Computed values

Compound & Space group & Case & Method & Remark & Result & lab value \\
\hline
IrCuCa$_{3}$O$_{6}$ & C2/c, monoclinic & - & DFT (r2SCAN) & - & nearest neighbours (Cu–O) 1.96 Å; nearest neighbours (Ir–O) 1.99 Å; nearest neighbours (Ca–O) 2.34 Å & - \\
Ti3O5 & C2/m & - & DFT (r2SCAN) & - & formation energy -3.2 eV/atom & formation enthalpy = -2459 kJ/mol (298 K, Kubaschewski thermochemical tables) \\
Cs2TeO3 & P321 & holes & r2SCAN+SOC & - & Seebeck coefficient at 600 K (doping 1e+18 per cm³) 781 μV/K; Seebeck coefficient at 600 K (doping 1e+19 per cm³) 582 μV/K; Seebeck coefficient at 600 K (doping 1e+20 per cm³) 384 μV/K; Seebeck coefficient at 600 K (doping 1e+21 per cm³) 185 μV/K & - \\
Ca3Au2Zn2Sb4 & P-3m1 & -1.2% biaxial strain in the (0001) plane & DFT (r2SCAN) & - & strain normal to the (0001) plane 0.913 % & - \\
SnV4Te8 & F-43m & - & r2SCAN+SOC & - & orbital moments (spins along [1 −1 1], V) -0.025 μB & - \\
AlZnPtIr & P4mm, tetragonal & - & DFT (r2SCAN) & - & volume 14 Å³/atom & - \\
monolayer PtTe2 on Sc(10-10) & - & - & r2SCAN+rVV10 & the sheet didn't stay whole & unrelaxed work of separation 3.77 J/m²; spacing 1.56 Å; work function of the contact 3.66 eV; change of vacuum level on adding the sheet 1.25 eV & - \\
holmium orthoarsenate (HoAsO$_{4}$) & I4$_{1}$/amd, tetragonal & - & DFT (r2SCAN) & - & field gradient Vzz (As) -3.68 ×10²¹ V/m²; field gradient's asymmetry (As) 0.00; quadrupole coupling size (As) 27.7 MHz; highest NQR line (As) 13.9 MHz; field gradient Vzz (O) 12.7 ×10²¹ V/m²; field gradient's asymmetry (O) 0.10 & - \\
beta-silicon nitride & - & ($\mathrm{C_{Si}}$–$\mathrm{O_{N}}$) defect complex & DFT (r2SCAN) & the host may rearrange around O_N(-1) & binding energy (positive if they attract) (C_Si(0) + O_N(-1) → C_Si–O_N(-1)) 2.58 eV; binding energy (positive if they attract) (C_Si(-1) + O_N(-1) → C_Si–O_N(-2)) 2.28 eV & - \\
PdBa$_{2}$ & Pnma, orthorhombic & - & DFT (r2SCAN) & - & resistivity times mean free path along worst axis 63.9 ×10⁻¹⁶ Ω m² & - \\
Nb4InGeN2 & P-6m2 & - & PET-OMat-S (machine-learned potential) & - & bulk modulus 160 GPa & - \\
monoclinic hafnium dioxide & P2$_{1}$/c, monoclinic & ($\mathrm{N_{O}}$–$\mathrm{Cu_{i}}$) defect complex & hybrid DFT (HSE06) & the host may rearrange around N_O–Cu_i(-2) & metastable transition level above valence band (-1/-2) 4.93 eV; metastable transition level below conduction band (-1/-2) 0.75 eV & - \\
copper aluminum sulfide (CuAlS$_{2}$) & P$\bar{4}$m2, tetragonal & - & DFT (r2SCAN) & - & formation energy -1.0 eV/atom & - \\
iron tetrafluoride (FeF$_{4}$) & P2$_{1}$/c, monoclinic & - & r2SCAN+U+rVV10 & - & shear modulus 20.0 GPa; Young's modulus 49.1 GPa; Poisson ratio 0.23; density 3.70 g/cm³; hydrostatic bulk modulus 26.2 GPa; universal anisotropy index 3.7 & - \\
PaLiK$_{2}$S$_{4}$ & P2/m, monoclinic & - & r2SCAN+rVV10 & - & hole mass (at 11° from a) 1.9 m_e; hole mass (at 11° from the normal to the ab plane) 2.7 m_e; hole mass (along b) 3.8 m_e & - \\
YRuP & P-62m & - & vdW-DF-cx & doubtful: it includes the strain energy of another functional's geometry & formation energy -1.1 eV/atom & - \\
BaGeSiS$_{4}$ & P2$_{1}$/m, monoclinic & - & r2SCAN+rVV10 & - & mean phonon frequency (Ba) 81 cm-1; mean phonon frequency (Ge) 146 cm-1; mean phonon frequency (Si) 394 cm-1; mean phonon frequency (S) 236 cm-1 & - \\
vacancy-ordered double perovskite cesium hexachlorozirconate & - & - & r2SCAN+rVV10 & - & nearest neighbours (Zr–Cl) 2.47 Å; nearest neighbours (Cs–Cl) 3.65 Å & - \\
Cd$_{4}$YSr & I$\bar{4}$m2, tetragonal & same cell size and shape as SrYGa$_{4}$ & DFT (PBEsol) & - & lowest optical phonon at the zone centre (negative if imaginary) -56.37 cm⁻¹ & - \\
tetragonal Zn₄SeSTe₂ & I-4 & - & WC & doubtful: it includes the strain energy of another functional's geometry & formation energy -0.5 eV/atom & - \\
LiNaGe$_{2}$Cl$_{6}$ & R3, rhombohedral & - & r2SCAN+rVV10 & - & field gradient Vzz (Na) 0.073 ×10²¹ V/m²; field gradient's asymmetry (Na) 0.00; quadrupole coupling size (Na) 0.184 MHz; highest NQR line (Na) 0.092 MHz; field gradient Vzz (Li) 0.043 ×10²¹ V/m²; field gradient's asymmetry (Li) 0.00 & - \\
NaSmTiO4 & P4/nmm & - & r2SCAN shifted to the HSE06 gap & 4f levels left out & onset of direct absorption at 1 per μm 4.56 eV; calculated onset above band gap 0.30 eV; onset of direct absorption at 10 per μm 5.67 eV; direct absorption at 589 nm 0.00 per μm; efficiency of an ideal solar cell 0.5 μm thick by direct absorption 0.0 % & - \\
Sn$_{5}$MnCo$_{4}$Cu$_{10}$S$_{20}$ & I$\bar{4}$, tetragonal & - & hybrid DFT (HSE06) & - & calculated band gap with spin-orbit coupling 1.64 eV & - \\
SrGa$_{2}$P$_{4}$O$_{14}$ & P$\bar{1}$, triclinic & - & DFT (r2SCAN) & - & highest mode slope 2.1 cm-1/GPa; highest mode Gruneisen parameter 0.14; least Gruneisen parameter of modes from 50 cm-1 0.1; bulk modulus 82 GPa & - \\
OsTeSe & Pmn21 & - & hybrid DFT (HSE06) & - & calculated band gap 1.3 eV & - \\
TiSi$_{5}$C$_{6}$ & P3m1, trigonal & - & PET-OMat-S (machine-learned potential) & without LO-TO splitting & highest zone-center phonon frequency 887 cm-1 & - \\
Pt$_{2}$CoMo$_{3}$ & Pmma, orthorhombic & - & DFT (PBEsol) & - & formation energy -0.2 eV/atom & - \\
AlInSe$_{3}$ & - & $\mathrm{As_{Se}}$ defect (next to 3 Al) in a sheet, 4.76% As substitution & DFT (r2SCAN) & - & height between the outermost atoms 6.650 Å; mean distance from the doped site to its 3 nearest neighbours 2.427 Å; change in area per atom -1.008 % & - \\
Cs2CuMnS4 & Fddd & - & r2SCAN+rVV10 shifted to the HSE06 gap & - & refractive index at 589 nm (along a) 1.83; refractive index at 589 nm (along b) 2.26; refractive index at 589 nm (along c) 2.38 & - \\
K2Pd(NO3)4 & P21/c & - & DFT (r2SCAN) & - & energy above hull 0.0 meV/atom; cohesive energy 3.83 eV/atom; density 2.57 g/cm³ & density = 2.48 g/cm³ (single crystal) \\
Ag$_{3}$AsSe$_{4}$ & P$\bar{4}$3m, cubic & -2.4% equibiaxial strain in (111) & DFT (r2SCAN) & - & lowest optical phonon at the zone centre (negative if imaginary) -27.67 cm⁻¹ & - \\
ZrCu$_{2}$K$_{2}$Te$_{4}$ & C222, orthorhombic & - & r2SCAN+rVV10 & - & nearest neighbours (Cu–Te) 2.65 Å; nearest neighbours (Zr–Te) 2.73 Å; nearest neighbours (K–Te) 3.64 Å & - \\